{"formula": "Ga2H6C3P3O9 (P-1, Z = 2, diffraction)", "source": "measured", "volume of the unit cell": "501.9 Å³, or 10.91 Å³ per atom"}
{"formula": "Cs2PtF6 (trigonal, P-3m1, Z = 1)", "source": "measured", "volume of the unit cell": "167.9 Å³, or 18.65 Å³ per atom"}
{"formula": "Sn3BF9 (P21/c, 52 atoms per cell, diffraction)", "source": "measured", "volume of the unit cell": "840.9 Å³, or 16.17 Å³ per atom"}
{"formula": "AlPH11C4NO4F (P-1, 46 atoms per cell, 293 K, diffraction)", "source": "measured", "volume of the unit cell": "444.1 Å³, or 9.65 Å³ per atom"}
{"formula": "Co6W6C (Fd-3m, Z = 8)", "source": "measured", "volume of the unit cell": "1294 Å³, or 12.44 Å³ per atom"}
{"formula": "C9H5BrNO2 (P21/c, Z = 4, 293 K, diffraction)", "source": "measured", "volume of the unit cell": "854.7 Å³, or 11.87 Å³ per atom"}
{"formula": "BaMnO3 (R-3m, hexagonal axes, Z = 9, diffraction)", "source": "measured", "volume of the unit cell": "582 Å³, or 12.93 Å³ per atom"}
{"formula": "CaUO4 (R-3m, hexagonal axes, Z = 3)", "source": "measured", "volume of the unit cell": "228.2 Å³, or 12.68 Å³ per atom"}
{"formula": "CePt5 (D2d, P6/mmm, Z = 1)", "source": "measured", "volume of the unit cell": "109.5 Å³, or 18.24 Å³ per atom"}
{"formula": "C12H7N3OS (Cc, Z = 4, 100 K, diffraction)", "source": "measured", "volume of the unit cell": "1090 Å³, or 11.36 Å³ per atom"}
{"formula": "Lu2Ti2O7 (cubic pyrochlore, Fd-3m, Z = 8, 0 K, powder X-ray diffraction)", "source": "measured", "volume of the unit cell": "1007 Å³, or 11.45 Å³ per atom"}
{"formula": "Mg2Cu3Ge (Cu3Mg2Si type, hexagonal, P63/mmc, Z = 2, single crystal)", "source": "measured", "volume of the unit cell": "178.4 Å³, or 14.86 Å³ per atom"}
{"formula": "C2H3O2N4 (Fdd2, 176 atoms per cell, 295 K, diffraction)", "source": "measured", "volume of the unit cell": "1662 Å³, or 9.44 Å³ per atom"}
{"formula": "Al (fcc, Fm-3m, 4 atoms per cell)", "source": "measured", "volume of the unit cell": "64.96 Å³, or 16.24 Å³ per atom"}
{"formula": "SrTiO3 (Pm-3m, Z = 1, diffraction)", "source": "measured", "volume of the unit cell": "59.56 Å³, or 11.91 Å³ per atom"}
{"formula": "K2Cd(CN)4 (H1_1 (spinel type), Fd-3m, 88 atoms per cell, diffraction)", "source": "measured", "volume of the unit cell": "2132 Å³, or 24.22 Å³ per atom"}
{"formula": "NpN (Fm-3m, Z = 4, 300 K)", "source": "measured", "volume of the unit cell": "117.4 Å³, or 14.68 Å³ per atom"}
{"formula": "K2MgP2WO10 (P1, Z = 4, 293 K, diffraction)", "source": "measured", "volume of the unit cell": "898.9 Å³, or 14.05 Å³ per atom"}
{"formula": "Li2BaPb (Pmmn, Z = 2, 295 K, X-ray diffraction)", "source": "measured", "volume of the unit cell": "229.7 Å³, or 28.71 Å³ per atom"}
{"formula": "GdNi9In2 (P4/mbm, Z = 2)", "source": "measured", "volume of the unit cell": "327.6 Å³, or 13.65 Å³ per atom"}
{"formula": "ZnB3Ir4 (Pmmm, Z = 2, diffraction)", "source": "measured", "volume of the unit cell": "183 Å³, or 11.44 Å³ per atom"}
{"formula": "C3H2P2NF4 (P-1, 48 atoms per cell, 100 K, diffraction)", "source": "measured", "volume of the unit cell": "679.1 Å³, or 14.15 Å³ per atom"}
{"formula": "LiV2O4 (Fd-3m, Z = 8, 295 K, diffraction)", "source": "measured", "volume of the unit cell": "560.2 Å³, or 10.00 Å³ per atom"}
{"formula": "Ca3FeRhO6 (R-3c, hexagonal axes, Z = 6, powder X-ray diffraction)", "source": "measured", "volume of the unit cell": "789.9 Å³, or 11.97 Å³ per atom"}